DFT results

With vdW-DF2, we obtain for tetragonal thulium orthophosphate in I4$_1$/amd an isotropic shear modulus of 68.0 GPa, an isotropic Young's modulus of 176 GPa, an isotropic Poisson's ratio of 0.294, an elastic constant C11 of 269 GPa, an elastic constant C12 of 27.3 GPa and an elastic constant C13 of 93.7 GPa. When it is measured, the Young's modulus is 162 GPa (polycrystal, 98% dense) and the Poisson's ratio is 0.303 (polycrystal, 98% dense).

Calculations on the 121Sb Mössbauer spectrum of SrPdSb2 in Cmcm with r²SCAN+rVV10 yield a mean isomer shift against InSb of -0.55 mm/s.

With r²SCAN+SOC, we obtain for tetragonal copper(I) phosphate in I$\bar{4}$2m (remark: The undoped crystal's own electrons and holes change the coefficient by 10 μV/K or more up to 10²¹ per cm³ at 300 K, up to 10²¹ at 600 K and up to 10²¹ at 900 K, and the second set's often at heavier doping and lower temperature too. Those values, of which some even have their sign reversed, hang on the overlap, and on giving electrons and holes the same relaxation time. r2SCAN can close a real gap. HSE06 gives these bands a gap of 1.26 eV) a undoped conductivity over relaxation time (a, 300 K) of 15 ×10¹⁸ per Ω m s, a undoped conductivity over relaxation time (a, 600 K) of 20 ×10¹⁸ per Ω m s, a undoped conductivity over relaxation time (a, 900 K) of 26 ×10¹⁸ per Ω m s, a undoped conductivity over relaxation time (c, 300 K) of 12 ×10¹⁸ per Ω m s, a undoped conductivity over relaxation time (c, 600 K) of 16 ×10¹⁸ per Ω m s and a undoped conductivity over relaxation time (c, 900 K) of 22 ×10¹⁸ per Ω m s.

Calculations on rhombohedral NbRu in R$\bar{3}$m (spin polarization neglected) with r2SCAN yield a density of 10.16 g/cm³, a cohesive energy of 6.61 eV/atom and a states at Fermi level of 0.867 per eV per atom.

Calculations on cubic TiCoNiGe in F$\bar{4}$3m with r²SCAN+SOC yield an orbital moments (spins along [1 −1 1], Co) of 0.038 μB, an orbital moments (spins along [1 −1 1], Ni) of 0.010 μB, an orbital moments (spins along [110], Co) of 0.042 μB and an orbital moments (spins along [110], Ni) of 0.009 μB.

With r²SCAN+U, we obtain for trigonal BaMnRuO$_6$ in P312 an elastic constant (C11) of 192 GPa, an elastic constant (C12) of 113 GPa, an elastic constant (C13) of 57.4 GPa, an elastic constant (C33) of 112 GPa, an elastic constant (C44) of 31.9 GPa and an elastic constant (C15) of -20.9 GPa.

Calculations on orthorhombic CsBi$_3$S$_5$ in Pnma with r²SCAN+rVV10 yield a mean Bader charge (Cs) of 0.82 e, a mean Bader charge (Bi) of 1.35 e and a mean Bader charge (S) of -0.98 e.

Calculations on NbSeS in R3m (2 + 2 superlattice) with rVV10 yield a density of states within about 0.4 eV of the Fermi level of 0.747 states/eV per atom, a shear modulus (Hill average) of 24.47 GPa, a Young's modulus (Hill average) of 62.96 GPa, an elastic constant C11 of 149.9 GPa, an elastic constant C12 of 53.36 GPa and an elastic constant C13 of 13.23 GPa.

Calculations on orthorhombic PbIn$_2$GaBr$_5$ in Cmc2$_1$ with r²SCAN+rVV10 yield a mean Bader basin volume (Pb) of 25.7 Å³, a mean Bader basin volume (In) of 31.2 Å³, a mean Bader basin volume (Ga) of 27.2 Å³ and a mean Bader basin volume (Br) of 35.1 Å³.

With PET-OMat-S (machine-learned potential), we obtain for monoclinic ordered Mg$_{0.25}$Cd$_{0.75}$Te in C2/m (remark: doubtful: the cells may differ in a second way, such as a distortion that only some of them made, so their differences needn't come from the stated change) a lowest optical phonon at the zone centre (negative if imaginary) of 21.46 cm⁻¹.

With HSE06, we obtain for tetragonal Li$_2$MnF$_4$ in P4$_3$22 a sizes of the largest moments within atomic spheres (Mn) of 4.22 μB.

With PET-OMAD-S+D3(BJ) (machine-learned potential), we obtain for Bi8Te9S3 in Pm a bulk modulus of 30 GPa.

With r2SCAN, we obtain for Co2Pt in C2/m a states at the Fermi level of 0.81 per eV per atom.

With r2SCAN, we obtain for orthorhombic Ca$_2$SnSe$_2$S in Imm2 a density of 4.171 g/cm³, a mean distance to the nearest neighbour of 2.919 Å, a mean distance from S to its 6 nearest neighbours of 2.923 Å and a mean distance from Se to its 6 nearest neighbours of 2.972 Å.

With r²SCAN+rVV10 and HSE06, we obtain for tetragonal Mg$_4$MnTe$_4$Se in I$\bar{4}$ (remark: signs depend on the cell's orientation) a piezoelectric stress coefficient (e14) of 0.12 C/m², a piezoelectric stress coefficient (e15) of 0.09 C/m², a piezoelectric stress coefficient (e31) of 0.09 C/m² and a piezoelectric stress coefficient (e36) of 0.12 C/m².

Calculations on orthorhombic ordered MoAs$_{0.5}$P$_{0.5}$ in Pmc2$_1$ with r2SCAN yield a volume of 15.4 Å³ per atom.

Calculations on n = 2 Ruddlesden–Popper Sr$_3$Ti$_2$O$_7$ (+1.5% (100) biaxial strain, out-of-plane dimension fixed) with MACE-MPA-0+D3(BJ) (machine-learned potential) yield an energy relative to the unstrained cell of 6.067 meV/atom and a mean in-plane stress, positive in tension of 4.769 GPa.

Calculations on rhombohedral HfSnN$_2$ in R$\bar{3}$m with HSE06 with spin-orbit coupling yield a calculated band gap of 0.07 eV.

Calculations on V$_{Al}$ in delafossite cuprous aluminate in R$\bar{3}$m with r²SCAN with HSE06 band edges (remark: further charges may be stable) yield a transition level above valence band (-1/-2) of 0.54 eV, a transition level below conduction band (-1/-2) of 2.94 eV, a transition level above valence band (-2/-3) of 0.92 eV and a transition level below conduction band (-2/-3) of 2.56 eV.

Calculations on rhombohedral Tl$_3$Bi$_3$TiSe$_8$ in R$\bar{3}$m with r²SCAN+rVV10 yield an energy above hull of 40 meV/atom, a cohesive energy of 3.37 eV/atom, a density of 7.13 g/cm³ and a formation energy with spin-orbit coupling of -0.541 eV/atom.

With r²SCAN+rVV10, we obtain for C13H11N in Pc a mean Bader basin volume (C) of 11.0 Å³, a mean Bader basin volume (H) of 6.3 Å³ and a mean Bader basin volume (N) of 17.1 Å³.

With optB88-vdW, we obtain for orthorhombic lead(II,IV) oxide in Pbam (uniaxial strain ∥ [100]: +0.5%) a calculated band gap of 1.11 eV. Experiment gives unstrained Pb3O4 (red lead, P42/mbc) a band gap of 2.14 eV.

With r2SCAN, we obtain for Sc2Cu4Zn3 in C2/m a reflectance (450 nm) of 38 %, a reflectance (550 nm) of 52 %, a reflectance (633 nm) of 63 % and a reflectance (650 nm) of 65 %.

With r²SCAN+rVV10 shifted to the HSE06 gap, we obtain for monoclinic InAl$_2$Br$_8$ in C2/m a calculated onset above band gap of 0.08 eV, an onset of direct absorption at 10 per μm of 0.99 eV and a direct absorption at 589 nm of 0.00 per μm.